Calculated properties

| compound | symmetry | case | functional | remark | result | experiment |
|---|---|---|---|---|---|---|
| ZrTiNi2 | R-3m | - | r2SCAN | - | interband part of Im ε(ω) at a photon energy of 0.5 eV 73; interband part of Im ε(ω) at a photon energy of 0.75 eV 54; interband part of Im ε(ω) at a photon energy of 1 eV 30; interband part of Im ε(ω) at a photon energy of 1.25 eV 34; interband part of Im ε(ω) at a photon energy of 1.5 eV 28; interband part of Im ε(ω) at a photon energy of 2 eV 23 | - |
| ordered In0.2Al0.8Sb | I-4m2, no. 119 | neutral native aluminum interstitial, 30-atom cell, from the pure elements | PET-OMat-S (machine-learned potential) | - | formation enthalpy 1.8 eV | - |
| MnNaI3 | P2_1/m, no. 11 | - | HSE06 | - | calculated band gap E_g 3.6 eV | - |
| Fe5Co3 | Im-3m | - | r2SCAN | - | elastic constant C11 323 GPa; elastic constant C12 147 GPa; elastic constant C44 153 GPa | - |
| LaPdGa3 | Cmcm | - | r2SCAN | - | ħω_p 4.46 eV; v_F,rms 6.05 ×10⁵ m/s; resistivity–mean free path product (ρλ) 16.2 ×10⁻¹⁶ Ω m²; minimum plasma frequency 4.00 eV; Drude plasma energy (maximum over directions) 4.73 eV; resistivity–mean free path product along the best axis 14.3 ×10⁻¹⁶ Ω m² | - |
| theta-aluminium oxide | - | vacant aluminum site next to oxygen-site nitrogen | HSE06 | N_O–v_Al(+4) may not be converged; N_O–v_Al can rearrange into a lower defect | net magnetic moment of the defect with charge +4 0 μB | - |
| FeCuCa2O3S | - | film with its surfaces parallel to the (100) planes, about 8 Å thick, with Al for the outermost Fe | r2SCAN | - | net magnetization 0.3 μ_B/atom | - |
| (001)-oriented Ga2In2IrSr surface | Pmma, no. 51 | 7.3 Å film | PBEsol | - | work function 3.2 eV | - |
| Ba2Zn2As2O | P63/mmc | - | r2SCAN | - | static k value 19 | - |
| Hg2O4N | P2_1/c, no. 14 | - | r2SCAN+D4 | - | crystal density 7.59 g/cm³; formation energy ΔE_cp relative to the most competing phases -12 meV atom⁻¹ | - |
| ZnP3O9 | Cc | - | r2SCAN | - | avg. Bader charge (Zn) 1.57 e; avg. Bader charge (P) 3.89 e; avg. Bader charge (O) -1.47 e | - |
| TiO2 | Pbcn | - | HSE06 | - | volume 10 Å³ per atom | TiO2 (P42/mnm): volume = 10.39 Å³/atom (300 K, diffraction) |
| Ba2Sr3InAl5 | P-6m2 | (10-10) surface, ending in half a plane of Ba over Sr2InAl | r2SCAN | - | work function 2.5 eV | - |
| AlGa2MgCa | I-4m2, no. 119 | - | HSE06 | - | calculated band gap E_g 0.0 eV | - |
| Ba2TmO3Cl | P4/nmm | - | r2SCAN shifted to the HSE06 gap | - | RI at 589 nm (polarization ⊥ c) 1.89; RI at 589 nm (along c) 1.92 | - |
| Cu4IrSc5 | P4/mmm, no. 123 | - | r2SCAN | - | σ_abs/V for a small spherical nanoparticle in water at λ = 400–700 nm 24 μm²/μm³; σ_abs/V for a small spherical nanoparticle in water at λ = 700–1350 nm 8.2 μm²/μm³ | - |
| YLa3S6 | R-3, no. 148 | electron transport | HSE06 + SOC | - | Seebeck coefficient S at T = 300 K and doping concentration 1e+18 cm⁻³ -680 uV/K; Seebeck coefficient S at T = 300 K and doping concentration 1e+19 cm⁻³ -481 uV/K; Seebeck coefficient S at T = 300 K and doping concentration 1e+20 cm⁻³ -283 uV/K; Seebeck coefficient S at T = 300 K and doping concentration 1e+21 cm⁻³ -92 uV/K | - |
| Pb4Mg2Se5Te | P-3m1 | - | r2SCAN | - | CBM effective mass 0.26 m₀ | - |
| Rh7Dy4Ge6 | Im-3m, no. 229 | - | r2SCAN | - | elastic constant C11 243 GPa; elastic constant C12 99.1 GPa; elastic constant C44 94.3 GPa | - |
| Zn2Ag2Cl7 | C2/m, no. 12 | - | r2SCAN+rVV10 | - | E_above_hull 94 meV atom⁻¹; cohesive energy 2.69 eV atom⁻¹; crystal density 3.47 g/cm³ | - |
| CsRbPdSi2 | P3m1 | - | LDA | - | harmonic average of the effective mass of holes over crystal directions 0.632 m₀; Voigt–Reuss–Hill shear modulus 8.77 GPa; VRH Young's modulus 23.24 GPa; elastic tensor component C11 20.94 GPa; elastic tensor component C12 12.62 GPa | - |
| ordered Ba0.5Ca0.5Te2 | P4/nbm, no. 125 | - | HSE06 + SOC | - | intrinsic conductivity per unit relaxation time (σ/τ) at T = 600 K 0.0045 ×10¹⁸ per Ω m s; intrinsic conductivity per unit relaxation time (σ/τ) at T = 900 K 0.11 ×10¹⁸ per Ω m s | - |
| Zn2Sn3MgO6 | Cm, no. 8 | neutral vacant zinc site (site 2 of 2), 24-atom cell | HSE06+D3(BJ) | doubtful: the run may have ended in a false, metastable or unconverged electronic or spin state | calculated largest spacing between adjacent energy levels near the Fermi level 2.857 eV; calculated HOMO-LUMO energy gap ΔE_HL 0.000 eV | - |
| AlHg2AgSe2S2 | P1, no. 1 | - | r2SCAN | - | volume 25 Å³ per atom | - |
| CsK2HoP2O8 | P-3m1, no. 164 | native oxygen interstitial, in the growth that favours it most | r2SCAN with HSE06 band edges | - | formation energy at the VBM for charge state +1 1.39 eV; formation energy at the VBM for charge state 0 2.75 eV; formation energy at the VBM for charge state -1 6.41 eV; formation energy at the VBM for charge state -2 10.28 eV | - |
| Nb2VNi | Ama2 | - | PBEsol | - | bulk modulus B_0 201 GPa | - |
| Zn3Cu2Y | P6/mmm, no. 191 | - | SevenNet-l3i5 (machine-learned potential) | - | softest optical mode frequency at q = 0 (negative if unstable) 57.34 cm^-1 | - |
| Ta2La2SrN6 | I4/mmm, no. 139 | electron transport | HSE06 + SOC | - | Seebeck coefficient S at T = 600 K and doping concentration 1e+18 cm⁻³ -631 uV/K; Seebeck coefficient S at T = 600 K and doping concentration 1e+19 cm⁻³ -434 uV/K; Seebeck coefficient S at T = 600 K and doping concentration 1e+20 cm⁻³ -238 uV/K; Seebeck coefficient S at T = 600 K and doping concentration 1e+21 cm⁻³ -64 uV/K | - |
| Zn2CdS3 | P3m1, no. 156 | - | LDA | - | calculated minimum direct band gap 1.276 eV | - |
| TaBi2LaO7 | Imma, no. 74 | - | r2SCAN | - | principal EFG component V_zz at the La site 25.9 ×10²¹ V/m²; (V_xx − V_yy)/V_zz at the La site 0.45; La NQCC (absolute value) 129 MHz; highest-frequency La NQR line 27.0 MHz; principal EFG component V_zz at the Ta site 14.6 ×10²¹ V/m²; (V_xx − V_yy)/V_zz at the Ta site 0.08 | - |
| Be3ZnO4 | I-42m, no. 121 | - | r2SCAN | signs depend on the cell's orientation | piezoelectric charge coefficient d14 -1.6 pC/N; piezoelectric charge coefficient d36 -1.9 pC/N | - |
| Ba3P3N7 | P2/c | - | r2SCAN | - | per-atom electron population of the occupied Ba(5p) states 5.9; VBM-referenced center of mass of the occupied Ba 5p partial DOS -11.98 eV; per-atom electron population of the occupied P(3p) states 1.4; VBM-referenced center of mass of the occupied P 3p partial DOS -6.43 eV; per-atom electron population of the occupied N(2p) states 4.5; VBM-referenced center of mass of the occupied N 2p partial DOS -2.87 eV | - |